Crystal, Symmetry, System, Theory, Result, experimental value
Hg2Sb2Te3, #166, -, r²SCAN+rVV10, net magnetic moment μ 0.00 Bohr magnetons per atom, -
lutetium fluoride(11-20), #164, 7.7-Å-thick slab, r²SCAN, surface electron affinity 1.73 eV, -
silver thiocyanate, #186, -, "HSE06, on the structure from r²SCAN, of the electrons alone, at long wavelengths", HSE06-calculated refractive-index anisotropy Δn 0.254; n_HSE06 1.776, -
L12 HoAl3, -, -, r²SCAN, mass density 5.44 g cm⁻³; ΔE vs. competing phases 13 meV per atom; DOS at E_F 0.29 per eV per atom, "density = 5.324 g/cm³ (cubic, X-ray density)"
LiMg2In, #225, "wavelength: 250, thickness: 10", PBE, minimum plasma frequency over polarization directions 4.92 eV; reflectivity R(λ = 250 nm) 85 %; localized surface plasmon resonance quality factor −ε_1/ε_2 at 250 nm 4.63; CIELAB L* 93; red–green coordinate a* 0.00; colour coordinate b* -1, -
ScCuBe2, #166, -, r²SCAN with the coupling to phonons, electronic heat capacity coefficient γ_el (r2SCAN functional) 6.05 mJ/(mol K²), -
AgCu2S2, #113, -, r²SCAN, photon-energy span of the optically clear window above the lowest-lying plasmon mode 0.00 eV; width of the hyperbolic energy window 0.00 eV; C* (CIE L*C*h) 11; CIELAB L* 46; red–green coordinate a* -2; colour coordinate b* -11, -
1T-tin disulfide, -, -, LDA, atomic volume 21.6 Å^3/atom, -
LiBaSb, #216, -, r²SCAN, mass density 3.81 g cm⁻³; ΔE vs. competing phases 205 meV per atom; atomization energy per atom 3.00 eV per atom, -
HgZn2Sn3P6, #115, -, r²SCANh, calculated minimum direct band gap 0.807 eV, -
KLiTe, #129, -, PET-OMat-S (machine-learned potential), "average lattice thermal conductivity at 300 K 1.868 W/(m·K); κ_L (⊥ c, 300 K) 2.222 W/(m·K); c-axis phonon thermal conductivity κ_ph at T = 300 K 1.160 W/(m·K); directionally averaged lattice thermal conductivity at 300 K without isotope scattering 1.921 W/(m·K)", -
monoclinic lanthanum niobate, -, -, HSE06, calculated electronic band gap 5.26 eV, "band gap = 4.35 eV (monoclinic fergusonite, powder, UV-vis diffuse reflectance)"
LiCuSb, #216, -, r²SCAN, photon-energy span of the optically clear window above the lowest-lying plasmon mode 0.41 eV; width of the hyperbolic energy window 0.00 eV; C* (CIE L*C*h) 86; CIELAB L* 86; red–green coordinate a* -1; colour coordinate b* 86, -
YPo, #225, -, r²SCAN, calculated electronic band gap 0.00 eV, -
V4Os3Si, #229, -, r²SCAN, atomic volume 13.5 Å^3/atom, -
Y3Ge, #63, -, r²SCAN, net magnetic moment μ 0.00 Bohr magnetons per atom, -